Simulation summary

Formula, Space group, Case, Functional, Remark, Theoretical band gap [eV], observed
Cu2 Hf1 S4 Zn1, Pmn2₁, -, HSE06, -, 2.62, -
BaGa2Si2O8, C2/c, -, r2SCAN, -, 4.81, -
C₈H₁₆CuN₂O₅, Pmmn, -, HSE06, -, 3.50, -
I6 Ir1 K2 O18, R3̄, -, HSE06, -, 1.79, -
In1 S1, Pnnm, -1.5% uniaxial strain along [100], HSE06, -, 2.45, "unstrained In1 S1 (β, orthorhombic, Pnnm): band gap = 2.07 eV (indirect)"
TiMnH4, P4/mmm, -, r2SCAN, -, 0.00, -
Hf₂CSe MAX phase, -, -, HSE06, -, 0.00, -
Au2 F12 Mg1, P4̄m2, -, LDA, -, 1.26, -
P1 S1 Zr1, P4/nmm, -, HISS, -, 0.00, -
Au1 Ba1 Pu1 S3, Cmcm, -, HSE06, -, 1.76, -
Co1 Ge1, Pnma, -, r2SCAN, -, 0.17, "Co1 Ge1 (P213): band gap = 0 eV (metallic, no gap)"
Ca1 Ge1 Pt1, Imm2, "(100) surface plane, 8.6 Å film", r2SCAN, -, 0.00, -
Ag1 Al5 Ga2, Fmmm, -, LDA, -, 0.00, -
Ni4 W1, I4/m, -, BLYP, -, 0.00, -
rhombohedral Ba₂BiTaO₆, -, +2.4% shear strain between [1-100] and [0001], HSE06, -, 3.56, "Ba2BiTaO6 (R-3): band gap = 3.2 eV (film, 40 nm, optical absorption)"
Pt4Mn3Fe, I4/mmm, on the lattice of Ni4Mn3Fe, PBEsol+DMFT, -, 0.00, -
Cl3 Pu1, P6₃/m, +4.5% biaxial strain in the (0001) plane, SOGGA, doubtful, 0.00, -
Zn6Ga12Al, R-3, -, r2SCAN, -, 0.00, -
Hf1 Rh1 Zr1, P4/mmm, -, r2SCAN, -, 0.00, -
Na2O2·8H2O, C2/c, -, HSE06, -, 5.61, -
LiSrVF6, P312, -, r2SCAN+U, -, 1.87, -
Fe2 In1 S2, I4/mmm, -, PBEsol, -, 0.00, -
Co1 Hf2 Pd1, Amm2, -, LDA, -, 0.00, -
MnFe6Ga6, Immm, -, PBEsol, -, 0.00, -